At the r2SCAN+D3(BJ)-ATM+SOC level, TiNb2Al (P4_2/mmc) shows a volume of 17.0 Å3/atom.
At the r2SCAN+U level, K2Mn(SO4)2·2H2O (P-1) shows a volume of 11.8 Å3/atom. When K2Mn(SO4)2·2H2O (P-1) is measured, the volume is 11.94 Å³/atom (diffraction).
At the DFT (r2SCAN) level, Y5C (R-3m) shows a volume of 28.4 Å3/atom.
At the hybrid DFT (HSE06) level, indium monosulfide (InS) (Pnnm) (uniaxial strain ∥ [001]: +0.5%) shows a volume of 25.6 Å3/atom. Experiment gives unstrained InS (Pnnm) a volume of 23.29 Å³/atom (diffraction).
At the DFT (r2SCAN) level, Zr2IrZn (P2_1/m) shows a volume of 18.7 Å3/atom.
At the DFT (r2SCAN) level, Ba2PtO3 (Immm) shows a volume of 17.6 Å3/atom.
According to DFT (PBEsol), Fe3Pt2PdNi6 (Pmm2) (under an applied pressure of 10 GPa) has a volume of 11.4 Å3/atom.
At the DFT (r2SCAN) level, NiCu (P-6m2) shows a volume of 10.9 Å3/atom.
At the DFT (r2SCAN) level, HfZrO (Pmn2_1) shows a volume of 15.6 Å3/atom.
At the DFT (r2SCAN) level, BaCeN2 (P63/mmc) shows a volume of 18.6 Å3/atom.
At the DFT (r2SCAN) level, GdTa3O9 (P21/m) shows a volume of 12.6 Å3/atom.
According to HSE06+D3, C4H5NO4S (P-1) (biaxially strained by +3% in the (001) plane) has a volume of 10.4 Å3/atom. When unstrained C4H5NO4S (P-1) is measured, the volume is 10.29 Å³/atom (150 K, diffraction).
According to r2SCAN+U+rVV10, Rb3LiMn2Cl9 (P-3m1) has a volume of 24.3 Å3/atom.
According to r2SCAN+U, MnPdAsO6 (C2/c) has a volume of 10.1 Å3/atom.
According to hybrid DFT (HSE06), ordered MoS1.75Te0.25 (R3m) has a volume of 18.9 Å3/atom.
At the DFT (r2SCAN) level, TiRu2O6 (P42/mnm) shows a volume of 10.6 Å3/atom.